According to r2SCAN, Ta₅Mo₄Zn [P4/mmm, no. 123] has a bulk modulus of 221 GPa.
At the r2SCAN level, a Sc-on-Ce substitution (ScCe) in ceria (ceric oxide) (remark: the host may rearrange around Sc_Ce(+1)) shows a transition level above valence band (+1/-1) of 0.18 eV.
At the r2SCAN+rVV10 level, Cs₂TaSeBr₅ [I4mm, no. 107] shows a formation energy of -1.53 eV per atom.
According to r2SCAN with HSE06 band edges, interstitial Hf in Hf3ZrO8 [P1] (remark: further charges may be stable) has a unpaired electrons (charge +4) of 0.00, a unpaired electrons (charge +3) of 1 and a unpaired electrons (charge 0) of 0.00.
At the r2SCAN level, LaNi₄Zn₂ [I4/mmm, no. 139] shows a plasma frequency of 3.86 eV, a rms Fermi velocity of 3.71 ×10⁵ m/s, a resistivity times mean free path of 12.9 ×10⁻¹⁶ Ω m², a lowest plasma frequency of 2.82 eV, a highest plasma frequency of 4.29 eV and a resistivity times mean free path along best axis of 10.6 ×10⁻¹⁶ Ω m².
According to r2SCAN, VRh2Cu [Pmmn] has an elastic constant (C44) of 99.1 GPa, an elastic constant (C55) of 5.9 GPa and an elastic constant (C66) of 97.1 GPa.
According to PBEsol, Ta₂MnPt₉ [P4/mmm, no. 123] has a volume of 15.2 Å³ per atom.
According to PBEsol, USn [P4/mmm] has a volume of 22.6 Å³ per atom.
According to HSE06+SOC, electrons in Ag3Rh(PO4)2 [C2/m] has a highest power factor over relaxation time (with a coefficient of at least 100 microvolt per K, 300 K) of 3.1 ×10¹⁰ W/(m K² s).
At the r2SCAN level, CrGePO [P4/nmm, no. 129] shows an electrons per atom (filled shells, Cr 3d) of 4.4, a band centre from the Fermi level (filled shells, Cr 3d) of -2.19 eV, an electrons per atom (filled shells, Ge 4s) of 1.5, a band centre from the Fermi level (filled shells, Ge 4s) of -8.77 eV, an electrons per atom (filled shells, Ge 4p) of 1.8 and a band centre from the Fermi level (filled shells, Ge 4p) of -4.44 eV.
At the HSE06 level, Hf5TaAg2 [P-4m2] (+2.4% uniaxial strain along [001], other dimensions held) shows a computed band gap of 0.00 eV.
At the r2SCAN level, Y3Mg3Ir2Zn [P-62m] shows a shear modulus of 34.0 GPa, a Young's modulus of 89.8 GPa, a Poisson ratio of 0.32, a density of 6.95 g/cm³, a hydrostatic bulk modulus of 83.9 GPa and a universal anisotropy index of 0.20.
According to r2SCAN+rVV10, CoRhZrTe₆ [Cm, no. 8] has a magnetic moment of 0.00 μB per atom.
At the r2SCAN level, amorphous Ge10Se76S14 (remark: a learned potential made the glass) shows a static dielectric constant of 7.447.
According to r2SCAN, CaAg₂P₂ [I4/mmm, no. 139] has an interband ε2 (0.5 eV) of 15, an interband ε2 (0.75 eV) of 11, an interband ε2 (1 eV) of 10, an interband ε2 (1.25 eV) of 11, an interband ε2 (1.5 eV) of 9.6 and an interband ε2 (2 eV) of 12.
At the r2SCAN+rVV10 shifted to the HSE06 gap level, CsLuBeSe₃ [Cmcm, no. 63] shows a refractive index at 589 nm (along a) of 2.41, a refractive index at 589 nm (along b) of 2.28 and a refractive index at 589 nm (along c) of 2.40.
At the HSE06 level, BaAuGa₃ [I4mm, no. 107] shows a formation energy of -0.55 eV per atom.
At the r2SCAN+rVV10 level, P4/mbm YB4(100) on Fm-3m Cu(110), fit 2 shows a work of separation of 2.80 J/m², a shortest distance across of 2.00 Å and a contact potential of -0.836 eV.
At the HSE06 level, O vacancy in Ag2W2O7 [P-1] (site 2i at 0.17 0.51 0.7) (remark: further charges may be stable) shows a transition level above valence band (+2/0) of 1.96 eV and a transition level below conduction band (+2/0) of 0.89 eV.
At the r2SCAN level, Mg₆PdO₈ [Fm3̄m, no. 225] shows an electron effective mass of 0.90 electron masses.
At the r2SCAN+rVV10 level, SeF [P1, no. 1] shows a hole mass (at 3° from a) of 0.58 m_e, a hole mass (at 20° from [1−10]) of 13 m_e and a hole mass (at 15° from the normal to the ab plane) of 39 m_e.
According to r2SCAN shifted to the HSE06 gap, Li₂TaO₃ [Fddd, no. 70] has a refractive index at long wavelengths of 2.21, an electronic permittivity of 4.90, a refractive index at 589 nm of 2.66, a birefringence at long wavelengths of 0.553, a birefringence at 589 nm of 0.737 and an onset of direct absorption at 1 per μm of 1.82 eV.
At the r2SCAN level, LaYZn2As2O2 [P4mm] shows a field gradient Vzz (La) of 6.17 ×10²¹ V/m², a field gradient's asymmetry (La) of 0.00, a quadrupole coupling size (La) of 30.8 MHz, a highest NQR line (La) of 6.59 MHz, a field gradient Vzz (Y) of 10.5 ×10²¹ V/m² and a field gradient's asymmetry (Y) of 0.00.
According to r2SCAN, Ba2Bi2Si4O13 [C2/c] (at 600 K) has a cubic forces at classical thermal displacements percent of harmonic of 20, a four phonon percent of heat carrying phonons scattering of 23 and a tunnelling percent of conductivity of 53.
At the r2SCAN+U level, PuTiF₆ [P1̄, no. 2] shows a magnetisation of 0.54 T.
According to r2SCAN, a Ru₂Si contact on Si(100), with interfacial C has an interface energy of 0.16 J/m².
According to r2SCAN+U, Ba2CoF6 [I4/mmm] has a formation energy of -3.59 eV per atom.
At the r2SCAN+rVV10 level, La₄Bi₂O [I4/mmm, no. 139] shows a states at the Fermi level of 0.64 per eV per atom.
At the r2SCAN level, barium zirconium oxide [R3̄c, no. 167] shows a volume of 14.9 Å³ per atom. Experimentally, BaZrO3 (Pm-3m) has a volume of 14.73 Å³/atom (diffraction).
According to TM, YGaSiGe [P4/mmm, no. 123] (superlattice with a 1 + 1 repeat) (remark: doubtful: it includes the strain energy of another functional's geometry) has a formation energy of -0.50 eV per atom.
According to r2SCAN, HgZnPdF₆ [P3̄1c, no. 163] has a Curie Weiss temperature of -9.8 K.
At the r2SCAN level, TiV₂ [I4/mmm, no. 139] shows a volume of 14.6 Å³ per atom.